Calculations on H3 Hf1 Ti1 [Cmme] (element: H) with PET-OMat, harmonic (on a structure that the potential relaxed and DFT didn't) yield a ratio of the lowest phonon gap's upper edge to its lower (1 if there is no gap) by a learned potential of 4.02, a zero-point energy by a learned potential of 149.5 meV per atom, a vibrational entropy at 298 K by a learned potential of 73.0 J/(mol K), a harmonic heat capacity at 298 K by a learned potential of 54.5 J/(mol K), a mean frequency of H's vibrations by a learned potential of 1232 cm⁻¹ and a root-mean-square displacement of H along one axis at 298 K by a learned potential of 0.135 Å.
With a learned potential, harmonic, on a structure that the potential relaxed and DFT didn't, we obtain for LiRh6P4 [P-6m2] a ratio of the lowest phonon gap's upper edge to its lower (1 if there is no gap) by a learned potential of 1, a zero-point energy by a learned potential of 42.5 meV per atom and a vibrational entropy at 298 K by a learned potential of 294 J/(mol K).
With PET-MAD, harmonic (on a structure that the potential relaxed and DFT didn't), we obtain for Hg1 S2 Sr1 [Pnnm] (element: Sr) a ratio of the lowest phonon gap's upper edge to its lower (1 if there is no gap) by a learned potential of 1.22, a zero-point energy by a learned potential of 28.9 meV per atom, a vibrational entropy at 298 K by a learned potential of 159.2 J/(mol K), a harmonic heat capacity at 298 K by a learned potential of 93.6 J/(mol K), a mean frequency of Sr's vibrations by a learned potential of 110 cm⁻¹ and a root-mean-square displacement of Sr along one axis at 298 K by a learned potential of 0.127 Å.
With a learned potential, harmonic, on a structure that the potential relaxed and DFT didn't, we obtain for Cu1 In1 O4 Zn2 [P3̄m1] a ratio of the lowest phonon gap's upper edge to its lower (1 if there is no gap) by a learned potential of 1.21, a zero-point energy by a learned potential of 60.9 meV per atom and a vibrational entropy at 298 K by a learned potential of 176.0 J/(mol K).
With PET-MAD, harmonic (on a structure that the potential relaxed and DFT didn't), we obtain for La1 Li1 O1 [P4/nmm] a ratio of the lowest phonon gap's upper edge to its lower (1 if there is no gap) by a learned potential of 1.6, a zero-point energy by a learned potential of 43.4 meV per atom, a vibrational entropy at 298 K by a learned potential of 81.3 J/(mol K) and a harmonic heat capacity at 298 K by a learned potential of 66.3 J/(mol K).
With PET-MAD, harmonic (on a structure that the potential relaxed and DFT didn't), we obtain for KMg2Cd2As3 [R-3m] (element: K) a ratio of the lowest phonon gap's upper edge to its lower (1 if there is no gap) by a learned potential of 1.06, a zero-point energy by a learned potential of 27.3 meV per atom, a vibrational entropy at 298 K by a learned potential of 300.8 J/(mol K), a harmonic heat capacity at 298 K by a learned potential of 189.6 J/(mol K), a mean frequency of K's vibrations by a learned potential of 113 cm⁻¹ and a root-mean-square displacement of K along one axis at 298 K by a learned potential of 0.135 Å.
With PET-MAD, harmonic (on a structure that the potential relaxed and DFT didn't), we obtain for Cu1 Na1 Se1 [P4/nmm] (element: Cu) a ratio of the lowest phonon gap's upper edge to its lower (1 if there is no gap) by a learned potential of 1, a zero-point energy by a learned potential of 23.7 meV per atom, a vibrational entropy at 298 K by a learned potential of 119.7 J/(mol K), a harmonic heat capacity at 298 K by a learned potential of 72.3 J/(mol K), a mean frequency of Cu's vibrations by a learned potential of 91 cm⁻¹ and a root-mean-square displacement of Cu along one axis at 298 K by a learned potential of 0.150 Å.
With a learned potential, harmonic, on a structure that the potential relaxed and DFT didn't, we obtain for Ba2 O5 Sr3 [I4/mmm] a ratio of the lowest phonon gap's upper edge to its lower (1 if there is no gap) by a learned potential of 1, a zero-point energy by a learned potential of 37.4 meV per atom and a vibrational entropy at 298 K by a learned potential of 303 J/(mol K).
Calculations on H1 O2 Rh1 [Pmn2₁] with PET-MAD, harmonic (on a structure that the potential relaxed and DFT didn't) yield a ratio of the lowest phonon gap's upper edge to its lower (1 if there is no gap) by a learned potential of 1.03, a zero-point energy by a learned potential of 120.8 meV per atom, a vibrational entropy at 298 K by a learned potential of 45.6 J/(mol K) and a harmonic heat capacity at 298 K by a learned potential of 55.2 J/(mol K).
Calculations on As1 H3 Ni2 O6 [Cm] with a learned potential, harmonic, on a structure that the potential relaxed and DFT didn't yield a ratio of the lowest phonon gap's upper edge to its lower (1 if there is no gap) by a learned potential of 1.02, a zero-point energy by a learned potential of 134.9 meV per atom and a vibrational entropy at 298 K by a learned potential of 139 J/(mol K).
Calculations on Mg1 Sb2 Se4 [C2/m] with a learned potential, harmonic, on a structure that the potential relaxed and DFT didn't yield a ratio of the lowest phonon gap's upper edge to its lower (1 if there is no gap) by a learned potential of 1, a zero-point energy by a learned potential of 25.5 meV per atom and a vibrational entropy at 298 K by a learned potential of 275.1 J/(mol K).
With a learned potential, harmonic, on a structure that the potential relaxed and DFT didn't, we obtain for Au1 F4 Na1 [I4/mcm] (element: Na) a ratio of the lowest phonon gap's upper edge to its lower (1 if there is no gap) by a learned potential of 1.91, a zero-point energy by a learned potential of 49.7 meV per atom, a vibrational entropy at 298 K by a learned potential of 164.4 J/(mol K), a mean frequency of Na's vibrations by a learned potential of 164 cm⁻¹ and a root-mean-square displacement of Na along one axis at 298 K by a learned potential of 0.130 Å.
Calculations on Li1 O4 Re1 [Cmcm] (element: Li) with a learned potential, harmonic, on a structure that the potential relaxed and DFT didn't yield a ratio of the lowest phonon gap's upper edge to its lower (1 if there is no gap) by a learned potential of 1.06, a zero-point energy by a learned potential of 72.7 meV per atom, a vibrational entropy at 298 K by a learned potential of 133.2 J/(mol K), a mean frequency of Li's vibrations by a learned potential of 284 cm⁻¹ and a root-mean-square displacement of Li along one axis at 298 K by a learned potential of 0.145 Å.
With PET-OMAD, harmonic (on a structure that the potential relaxed and DFT didn't), we obtain for K2 Na1 P1 [Cmcm] (element: Na) a ratio of the lowest phonon gap's upper edge to its lower (1 if there is no gap) by a learned potential of 1.11, a zero-point energy by a learned potential of 21.9 meV per atom, a vibrational entropy at 298 K by a learned potential of 171.2 J/(mol K), a harmonic heat capacity at 298 K by a learned potential of 96.4 J/(mol K), a mean frequency of Na's vibrations by a learned potential of 150 cm⁻¹ and a root-mean-square displacement of Na along one axis at 298 K by a learned potential of 0.192 Å.
Calculations on F3 La1 [P6₃/m] with PET-MAD, harmonic, on a structure that the potential relaxed and DFT didn't yield a ratio of the lowest phonon gap's upper edge to its lower (1 if there is no gap) by a learned potential of 1.06, a zero-point energy by a learned potential of 42.2 meV per atom and a vibrational entropy at 298 K by a learned potential of 106.0 J/(mol K). When F3 La1 (P-3c1) is measured, the standard entropy is 107 J/(mol K) (298.15 K, calorimetric value).
With a learned potential, harmonic, on a structure that the potential relaxed and DFT didn't, we obtain for Rh3Te4 [C2/m] (element: Te) a ratio of the lowest phonon gap's upper edge to its lower (1 if there is no gap) by a learned potential of 1, a zero-point energy by a learned potential of 29.6 meV per atom, a vibrational entropy at 298 K by a learned potential of 241.5 J/(mol K), a mean frequency of Te's vibrations by a learned potential of 149 cm⁻¹ and a root-mean-square displacement of Te along one axis at 298 K by a learned potential of 0.073 Å.